| compound | symmetry | case | measured | method | remark | result |
|---|---|---|---|---|---|---|
| Co₄Pd | R3̄m, #166 | - | - | optB88-vdW | - | net moment 1.4 μB/atom |
| LaNbO₄ | Cmc2₁, #36 | - | LaNbO4 (C2/c): highest zone-centre phonon = 803 cm⁻¹ (at room temperature, by Raman spectroscopy, on a polycrystal) | r2SCAN | without LO-TO splitting | top optical phonon 804 cm-1 |
| Hf5VAg4 | Cmmm | - | - | PBEsol | - | net moment 0.0 μB/atom |
| Sr₄As₂O | I4/mmm, #139 | conduction electrons | - | HSE06 + SOC | - | highest power factor over relaxation time (with a coefficient of at least 100 microvolt per K, 900 K) 12 ×10¹⁰ W/(m K² s) |
| amorphous Si94B6 oxynitride with 82% N | - | - | - | r2SCAN+rVV10 | a learned potential made the glass | density 2.934 g/cm³; Young's modulus 224.000 GPa; mean coordination of the cations 3.984; mean bond length 1.715 Å; formation energy -1.323 eV/atom |
| MgNb₂O₆ | Pbcn, #60 | H in an interstitial position (Hᵢ) | - | HSE06 | - | emission width at 300 K (hole capture at charge 0) 0.73 eV |
| CuHg₂AlSe₄ | Cm, #8 | -1% uniaxial strain along [001] | - | HSE06 | - | calculated band gap 0.6 eV |
| Bi2Ti4O11 | C2/m | - | - | r2SCAN | - | bulk modulus 140 GPa |
| MgPd₄Sn₃ | I4/mmm, #139 | - | - | r2SCAN | - | nearest neighbours (Mg–Pd) 2.79 Å; nearest neighbours (Pd–Sn) 2.79 Å |
| SbTe | Fm3̄m, #225 | - | - | r2SCAN+rVV10 | - | net moment 0.0 μB/atom |
| Zr₂TiSi₂ | P4/mbm, #127 | - | - | r2SCAN | - | energy of formation -0.9 eV/atom |
| SrLaAlSiO6 | F-43m | - | - | r2SCAN | - | density 6.04 g/cm³; energy above competing phases 105 meV/atom; cohesive energy 6.46 eV/atom |
| Ba₃Sc₂TeO₉ | P6₃mc, #186 | - | - | r2SCAN | - | vibrational free energy (50 K) 57 meV/atom; vibrational free energy (100 K) 55 meV/atom; vibrational free energy (200 K) 42 meV/atom; vibrational free energy (298 K) 22 meV/atom; vibrational free energy (600 K) -79 meV/atom; vibrational free energy (1000 K) -270 meV/atom |
| SrIn₂P₂ | P6₃/mmc, #194 | S at the P position (S_P), in the growth that favours it most | - | r2SCAN+rVV10 with HSE06 band edges | further charges may be stable | formation energy with Fermi level in mid gap 1.38 eV |
| non-crystalline Ga₂O₃ | - | P at the Ga position (P_Ga) | - | HSE06 | this method failed its lab check; a learned potential made the glass | standard deviation over sites of the transition level above valence band (+2/0) 0.36 eV |
| (100) MgSO₄ surface | I4₁/amd, #141 | 9.9 Å film | - | PBEsol | - | surface energy 0.3 J/m2 |
| Ni₂RhGe | P2₁, #4 | - | - | r2SCAN | - | volume 12 Å³/atom |
| MoO(P₂O₇) | P2₁/c, #14 | - | - | r2SCAN | - | energy above hull 23 meV/atom; cohesive energy 5.35 eV/atom; density 2.97 g/cm³ |
| Hg₂Cd₃SSe₄ | Imm2, #44 | - | - | PET-OMat-S (machine-learned potential) | - | volume 29 Å³/atom |
| CaNiRuSi₂ | I4̄m2, #119 | - | - | r2SCAN | - | nearest neighbours (Ni–Si) 2.34 Å; nearest neighbours (Ru–Si) 2.34 Å; nearest neighbours (Ca–Si) 3.09 Å |
| VOBr2 | Immm | - | - | r2SCAN+U+rVV10 | - | site moments (V) 0.86 μB; site moments (O) -0.14 μB; site moments (Br) -0.03 μB |
| Rb₂KErCl₆ | P2₁/c, #14 | - | - | r2SCAN+rVV10 | - | energy of formation -2.5 eV/atom |
| amorphous Ge13Sb9Te71Se7 | - | - | - | r2SCAN+rVV10 | a learned potential made the glass | density 5.48 g/cm³ |
| NbFeSb | F4̄3m, #216 | - | band gap = 0.41 eV (room-temperature FTIR reflectance) | DD-r2SCANH with spin-orbit coupling | - | calculated band gap 1.0 eV |